Calculated properties

compound  space group  method  result  experiment
B$_2$RuW$_2$  Immm  DFT (r2SCAN)  Curie-Weiss temperature θ$_{CW}$ 103 K  -
AgNi$_4$PdSn$_8$  C2/m  DFT (PBEsol)  DOS within ~0.4 eV of E$_F$ 0.365 states/eV per atom; arithmetic mean of the Voigt and Reuss shear moduli 46.59 GPa; Young's modulus (Voigt–Reuss–Hill average) 121.7 GPa; frequency of the highest optical mode at Γ in the computed cell 223.2 cm⁻¹; mixing energy relative to Ni$_2$AgSn$_4$ and Ni$_2$PdSn$_4$ in the R$\bar{3}$m structure -0.129 meV per atom; Poisson's ratio (Hill) 0.306  -
Sm<sub>2</sub>InTe  Cmcm, no. 63  DFT (r2SCAN)  Λ$_{50}$ at 300 K (phonon BTE, r2SCAN) 29.7 nm; τ$_{4ph}$⁻¹/τ$_{tot}$⁻¹ for heat-carrying modes (r2SCAN-BTE, T = 300 K) 10.9 %  -
Na$_2$S$_4$SnSr  I$\bar{4}$2m  DFT (r2SCAN)  mean atomic volume 23.2 A^3/atom  Na2S4SnSr (R3c): volume = 24.32 Å³/atom (296 K, diffraction)
stannite Cu$_2$CdGeTe$_4$(001)/cubic BaZrO$_3$(100)  -  r²SCAN+rVV10  work of separation W$_{sep}$ 0.82 J/m2; shortest interatomic distance across the interface 1.93 Å; interface dipole Δ 0.39 eV  -
CMgN$_2$  R$\bar{3}$m  hybrid DFT (HSE06)  lattice parameter a 3.270 Å; lattice parameter c 14.10 Å; density 2.454 g/cm3; ⟨d$_{NN}$⟩ 1.466 Å; shortest N nearest-neighbour distance 1.221 Å; largest N–ligand distance in the first coordination shell 1.221 Å  a = 3.273, c = 14.128 Å (powder X-ray diffraction)
NSnTi$_3$  Cmcm  DFT (r2SCAN)  transport spin polarisation P$_t$ (negative for minority spin) 0.00 %; min. plasma freq. over all directions 1.66 eV; maximum plasma frequency over all directions 4.13 eV; resistivity–mean free path product 17.7 10⁻¹⁶ Ω m²; best-axis ρλ product 8.7 10⁻¹⁶ Ω m²; resistivity scaling figure of merit ρ$_0$ × λ (worst axis) 49.3 10⁻¹⁶ Ω m²  -
AlCa$_2$Si  Amm2  DFT (r2SCAN)  heat of formation -0.47 eV atom⁻¹  -